GAM run on Ca3MgAg2 (P4/mmm) (remark: doubtful: it includes the strain energy of another functional's geometry) finished: formation energy from the elements = -0.08 eV per atom
r2SCAN run on PrCrB4 (Pbam) finished: formation energy from the elements = -0.52 eV per atom
r²SCANh run on Cu₁₆Mg₇PtSi₈Se₂₄S₈ (Cm, No. 8) finished: formation energy from the elements = -0.69 eV per atom
r2SCAN run on Ni7B3 (P63mc) finished: formation energy from the elements = -0.26 eV per atom
r2SCAN run on La2FeAl3 (P63/mmc) finished: formation energy from the elements = -0.35 eV per atom
r2SCAN run on Y2Pd3P (Fmmm) finished: formation energy from the elements = -1.03 eV per atom
r2SCAN run on BaMgAgSn2 (I-4m2) finished: formation energy from the elements = -0.52 eV per atom
HSE06 run on strontium zirconium nitride SrZrN₂ (R-3m, No. 166) finished: formation energy from the elements = -1.40 eV per atom
BEEF-vdW run on TiNi₂In intermetallic (P4/mmm, No. 123) finished: formation energy from the elements = -0.32 eV per atom; vs measured: TiNi2In (Fm-3m): formation enthalpy -114 kJ/mol, or -0.295 eV per atom (by high-temperature direct reaction calorimetry)
PBEsol run on Pb4SnSTe2Se2 (C2/m) finished: formation energy from the elements = -0.42 eV per atom
r2SCAN run on Nd₄Si₂O₇Te₂S (I4₁/amd, No. 141) finished: formation energy from the elements = -2.97 eV per atom
r2SCAN run on Ca5Pt (Pnma) finished: formation energy from the elements = -0.43 eV per atom
BEEF-vdW run on SnVS4 (P2/m) (remark: doubtful: it relaxed to a cell whose proportions differ from the given one's by over 8%) finished: formation energy from the elements = -0.57 eV per atom
r2SCAN run on potassium calcium magnesium fluoride K₂CaMgF₆ (P4/mmm, No. 123) finished: formation energy from the elements = -3.62 eV per atom
rMS-RPBEl run on LaSc2Mg3 (P4/mmm) finished: formation energy from the elements = -0.05 eV per atom
r2SCAN run on lanthanum yttrium scandium oxide La₂YScO₆ (P1, No. 1) finished: formation energy from the elements = -3.76 eV per atom
r2SCAN run on magnesium hafnium antimonide MgHfSb (P4/nmm, No. 129) finished: formation energy from the elements = -0.52 eV per atom
optB86b-vdW run on indium gallium aluminum antimonide InGa₂Al₂Sb₅ (R3m, No. 160) (remark: doubtful: it includes the strain energy of another functional's geometry) finished: formation energy from the elements = -0.11 eV per atom
PET-OMat-S (machine-learned potential) run on barium silver gold antimonide Ba₂AgAuSb₂ (P-6m2, No. 187) finished: formation energy from the elements = -0.84 eV per atom
r2SCAN run on potassium lanthanum niobium oxide KLaNb₂O₆ (I-42m, No. 121) finished: formation energy from the elements = -3.03 eV per atom
r²SCAN+rVV10 run on W₄SiTe₈ (F-43m, No. 216) finished: formation energy from the elements = -0.01 eV per atom
r2SCAN run on sodium bismuth uranium oxide Na₂BiUO₆ (P2₁/c, No. 14) finished: formation energy from the elements = -2.24 eV per atom
N12 run on CAsF₅N₂OTe₂ (P2₁/c, No. 14) (remark: doubtful: it includes the strain energy of another functional's geometry) finished: formation energy from the elements = -1.03 eV per atom
PBEsol run on TiNbMoRu₄Ag (P4/mmm, No. 123), superlattice with a 1 + 1 repeat finished: formation energy from the elements = -0.08 eV per atom
r2SCAN run on calcium tantalum sulfide CaTa₂S₄ (Pnnm, No. 58) finished: formation energy from the elements = -1.57 eV per atom
r²SCAN-L run on W₂AlPt intermetallic (Pmmm, No. 47) finished: formation energy from the elements = -0.12 eV per atom
PBEsol run on BaCuZnGa₂ intermetallic (I-4m2, No. 119) finished: formation energy from the elements = -0.28 eV per atom
r²SCAN+rVV10 run on palladium silver carbide PdAgC₂ (P6₃/mmc, No. 194) finished: formation energy from the elements = 1.70 eV per atom
LDA run on Ag₄SiCO₆ (Pm, No. 6) finished: formation energy from the elements = -1.23 eV per atom
r²SCAN+rVV10 run on Ba3Pt2 (R-3) finished: formation energy from the elements = -0.74 eV per atom
optB88-vdW run on MnFe₄Co₂ intermetallic (Fmm2, No. 42) (remark: doubtful: it includes the strain energy of another functional's geometry) finished: formation energy from the elements = 0.03 eV per atom
HSE06 run on lutetium oxide (R-3c, No. 167) finished: formation energy from the elements = -3.65 eV per atom; vs measured: Lu2O3 (Ia-3): formation enthalpy -1878 kJ/mol (powder, 298 K, combustion calorimetry)